- Cu3AsO4 (space group No. 215): r²SCAN real permittivity ε′ at 633 nm 3.7, imaginary part of the relative permittivity at 633 nm 2.9
- BiRuTe (bismuth ruthenium telluride) (space group No. 14), at T = 300 K: r²SCAN κ_lat 11 W/m·K, isotopically pure κph 11 W/m·K, lattice contribution to the thermal conductivity with 100 nm grains 5.0 W/m·K, lattice thermal diffusivity (D_lat) 6.5 mm²/s, ρc_v 1.67 MJ/(m³ K), heat-capacity-weighted anharmonic linewidth (% of frequency) 0.42
- lithium hexafluorohafnate (space group No. 162), native fluorine interstitial: r²SCAN with HSE06 band edges E_ZPL (electron capture, initial charge 0) 7.09 eV, Franck–Condon shift for electron capture at charge 0 2.63 eV, mean energy of the phonons coupled to electron capture by a center of charge 0 49 meV, Huang–Rhys factor (lower bound) for electron capture in the 0 charge state 53.4, classical ΔEb for nonradiative electron capture at charge 0 1.89 eV, peak photon energy emitted if electron capture by the 0 charge state is radiative 4.46 eV
- TiMoGa6 intermetallic (space group No. 63): r²SCAN incompressibility 119 GPa
- LaGeF (space group No. 63): r²SCAN unscreened Drude plasma energy 1.89 eV, minimum principal-axis bare plasma energy ħω_p,min 0.54 eV, lowest plasmon energy 0.60 eV, optical transparency window width ΔE above the plasmon 0.00 eV, total solar absorptance of an opaque surface 63 %, luminous transmittance of a 10 nm thick film 36 %
- In5Ga2Bi5 intermetallic (space group No. 12): r²SCAN+rVV10 5s-projected electron count per In site in the occupied bands 1.4, EF-referenced center of mass of the occupied In 5s partial DOS -4.68 eV, 5p-projected electron count per In site in the occupied bands 1.7, 4s-projected electron count per Ga site in the occupied bands 1.4, EF-referenced center of mass of the occupied Ga 4s partial DOS -5.49 eV, 4p-projected electron count per Ga site in the occupied bands 1.8
- La3Pt4Zn7 intermetallic (space group No. 12): r²SCAN CIE 1976 lightness 82, a* 0.00, CIELAB b* (+ yellow, − blue) 11, chroma in the CIE L*a*b* colour space 11
- Zr2PbB2 (zirconium lead boride) (space group No. 187): GGA-PBEsol cell volume per atom 15.2 A^3/atom
- Ba3CaPdO6 (barium calcium palladium oxide) (space group No. 167), (02-21)-oriented surface, terminated by O over O and Ba, from the bulk band edges: r²SCAN surface electron affinity 2.14 eV
- CuYBaSeS2 (space group No. 63), p-type conduction: r²SCAN + SOC thermopower at 900 K for a doping level of 1e+18 cm⁻³ 703 μV/K, thermopower at 900 K for a doping level of 1e+19 cm⁻³ 509 μV/K, thermopower at 900 K for a doping level of 1e+20 cm⁻³ 314 μV/K, thermopower at 900 K for a doping level of 1e+21 cm⁻³ 138 μV/K
- SrNb4VO12 (strontium niobium vanadium oxide) (space group No. 1): r²SCAN+U (remark: without scattering by spins) κph,a (300 K, r2SCAN+U BTE) 4.06 W/m·K, r2SCAN+U phonon thermal conductivity in the b direction at 300 K from the Boltzmann transport equation 3.61 W/m·K, κL along c at 300 K (r2SCAN+U, phonon BTE) 2.61 W/m·K, largest eigenvalue of κ_lat (r2SCAN+U, phonon BTE, T = 300 K) 4.07 W/m·K, orientation-averaged κph at 300 K with all elements monoisotopic (Boltzmann transport, r2SCAN with a Hubbard U correction) 3.43 W/m·K
- K4CdO3 (potassium cadmium oxide) (space group No. 9): r²SCAN energy above the convex hull 39 meV per atom, atomization energy per atom 2.86 eV/atom, ρ_calc 2.99 g/cm^3
- NaCdCl3 (sodium cadmium chloride) (space group No. 148): r²SCAN+rVV10 Bader partial charge averaged over Na sites 0.88 e, Bader partial charge averaged over Cd sites 1.23 e, Bader partial charge averaged over Cl sites -0.71 e
- 1T-hafnium(IV) sulfide, phosphorus-for-sulfur substitution, at the defect's most favorable μ limit: r²SCAN+rVV10 with HSE06 band edges E_f(q = +3, EF = E_VBM) 0.91 eV, E_f(q = +2, EF = E_VBM) 1.32 eV, E_f(q = 0, EF = E_VBM) 1.90 eV, E_f(q = -1, EF = E_VBM) 2.49 eV
- cubic Si(100)/scheelite CaWO4(001) stack: r²SCAN+rVV10 ideal work of separation (W_sep) 0.87 J m⁻², minimum interfacial distance 1.78 Å, interface dipole potential step ΔV 1.63 eV
- ZrMnPd6 (space group P4/mmm): r²SCAN C11 217 GPa, C12 147 GPa, C13 146 GPa, C33 214 GPa, C44 95.6 GPa, C66 94.7 GPa
- C12H12BN8O4PbRe (space group No. 2): r²SCAN+rVV10 Bader partial charge averaged over H sites 0.12 e
- BaNiS2 (barium nickel sulfide) (space group No. 129), (111)-oriented surface, terminated by Ni over Ba: r²SCAN outward shift δz of outer Ni atoms with respect to mid-slab -0.87 Å
- germanium oxide (space group No. 46): r²SCAN average Bader volume of Ge 7.8 Å3, average Bader volume of O 18.2 Å3
- PtGaTaO6 (platinum gallium tantalum oxide) (space group No. 102), at T = 300 K: r²SCAN lattice thermal conductivity along the a axis within a single 100 nm grain 8.0 W/m·K, b-axis κph within one 100 nm crystallite 8.0 W/m·K, lattice thermal conductivity along the c axis within a single 100 nm grain 7.0 W/m·K
- Ba3In4O9 (space group R32), (10-11) surface, ending in 2 O over Ba, from the bulk band edges: r²SCAN surface electron affinity 2.89 eV
- K4CaPu3O12 (potassium calcium plutonium oxide) (space group No. 229): r²SCAN electron effective mass m* 3.20 m_e
- ordered CuGa0.5Al1.5 (space group No. 115): GGA-PBEsol cell volume per atom 15.6 A^3/atom
- CaPd2As2 (calcium palladium arsenide) (space group No. 139): r²SCAN R(450 nm) 41 %, R(550 nm) 48 %, R(633 nm) 50 %, R(650 nm) 48 %
- ScHfIrGa intermetallic (space group No. 99): r²SCAN (ρλ)_max (worst transport axis) 16.1 ×10⁻¹⁶ Ω m²
- Pd3Ag intermetallic (space group No. 65): r²SCAN interband ε2 at 3 eV 9.0, interband ε2 at 5 eV 5.0
- Ti33.33O66.67 glass (at.%), interstitial silver, site-averaged: HSE (remark: this method missed its lab check; a learned potential made the glass; often inside a band) +2 → +3 charge transition level above the valence band top, atoms fixed in the relaxed structure of charge state +2 -0.10 eV, vertical trap depth below the conduction band edge for q = +2 → +3 4.34 eV
- Ga2BaTe2S2 (space group No. 66): r²SCAN+rVV10 Ba rms displacement from equilibrium along a, ⟨u_a²⟩^(1/2), at 298 K 0.158 Å, √⟨u_b²⟩ of Ba at 298 K 0.111 Å, r.m.s. amplitude of thermal vibration of Ba along the c-axis at T = 298 K 0.142 Å, Ga rms displacement from equilibrium along a, ⟨u_a²⟩^(1/2), at 298 K 0.093 Å, √⟨u_b²⟩ of Ga at 298 K 0.133 Å, r.m.s. amplitude of thermal vibration of Ga along the c-axis at T = 298 K 0.124 Å
- Cu2ZnI4 (copper zinc iodide) (space group No. 111): r²SCAN static dielectric constant 6.8
- TiCu7Al5 intermetallic (space group No. 5), zinc-for-aluminum substitution (next to 6 Cu), on 1 of 10 sublattice sites: r²SCAN length of lattice vector a 9.693 Å, cell length b 8.448 Å, length of lattice vector c 4.847 Å, mean distance between the dopant and its 6 nearest neighbours 2.477 Å, change in average atomic volume -0.260 %
- barium carbodiimide (space group No. 152): r²SCAN EFG Vzz (N) 0.90 ×10²¹ V/m², N-site field-gradient asymmetry parameter 0.40, N quadrupolar coupling magnitude 0.444 MHz, highest N NQR frequency 0.377 MHz
- kotulskite (palladium monotelluride), (10-10)-plane biaxial strain: +2.4%: r²SCAN+D3(BJ)-ATM cell volume per atom 21.8 A^3/atom; vs lab value: unstrained PdTe (P63/mmc): volume = 21.17 Å³/atom (diffraction)